Crystal  Space group  Case  Functional  Remark  Result  observed
Na3Ba3As2Bi  No. 189  P = 1.5 GPa  GW (G0W0@HSE06)  -  computed smallest direct gap 1.723 eV  -
K2ScInO4  P-6m2  +2% biaxial strain in the (0001) plane  HSE  -  computed smallest direct gap 3.762 eV; E_strained − E_unstrained 8.841 meV atom⁻¹; mean in-plane stress (negative in compression) 5.076 GPa  -
ScGe3O6H3  R3m  -  WC  -  computed smallest direct gap 2.229 eV  -
RbLi2ScAs2  No. 164  -  HSE  -  computed smallest direct gap 1.597 eV  -
C34H20F4O2  P-1  at 3 GPa  r2SCAN+D3(BJ)  -  computed smallest direct gap 1.051 eV  -
Rb2GeClBr5  I4mm  on the lattice of Cs2GeClBr5  CAM-B3LYP  -  computed smallest direct gap 4.987 eV  -
Ga3AlP3N  No. 160  -  GGA-PBEsol  doubtful: the gap is so narrow that the bands may be crossed or inverted  computed smallest direct gap 0.020 eV  -
CdZnO2  No. 122  -  HSE  -  computed smallest direct gap 1.454 eV  -
Zr3TiO8  No. 215  +2.4% biaxial strain in (001), no Poisson relaxation  DD-r2SCANH  -  computed smallest direct gap 5.434 eV  -
InGaZnO4  No. 160  -1% (0001) biaxial strain  vdW-DF-C09  -  computed smallest direct gap 1.175 eV  unstrained InGaZnO4 (R-3m): band gap 3.5 eV (single crystal)
MgZn5STe3Se2  No. 6  -  HSE  -  computed smallest direct gap 1.967 eV  -
AlBP2  No. 115  P = 12 GPa  TPSSh  -  computed smallest direct gap 1.202 eV  -
Ag2MgSiO4  No. 82  -  HSE  -  computed smallest direct gap 2.817 eV; median energy of optical transitions 10.17 eV  -
InPbI3  No. 63  -  HSE06@PBE  -  computed smallest direct gap 2.499 eV  -
Zn2Hg3Te5  No. 119  -  HSE  -  computed smallest direct gap 0.772 eV  -
C6H5NO3  P21/m  at 2 GPa  rVV10  -  computed smallest direct gap 2.510 eV  -
monoclinic Bi2O3  -  P = 10 GPa  GGA-PBEsol  -  computed smallest direct gap 2.261 eV  Bi2O3 (β, tetragonal, P-421c) at ambient pressure: band gap 2.58 eV
PoAlGaO4  No. 119  -  DSH  -  computed smallest direct gap 3.258 eV  -
Al2S2ClBr  No. 8  -  HISS+SOC  -  computed smallest direct gap 4.991 eV  -
Al2NP  No. 8  -2% strain applied along the [100] axis  LDA  doubtful: the gap is so narrow that the bands may be crossed or inverted  computed smallest direct gap 0.180 eV  -
ilmenite-type ZnSnO3  No. 148  -  PBE0@PBE  -  computed smallest direct gap 4.155 eV  band gap 3.7 eV (powder, optical absorption)
corundum-type Ga2O3  -  -  r2SCAN+D4  -  computed smallest direct gap 3.812 eV  smallest direct gap 5.32 eV (corundum)
Cd3ZnSeTe3  No. 156  -  evGW0@r2SCAN  -  computed smallest direct gap 1.542 eV  -
ZrSnS3Se  No. 156  -  DD-r2SCANH  -  computed smallest direct gap 2.181 eV  -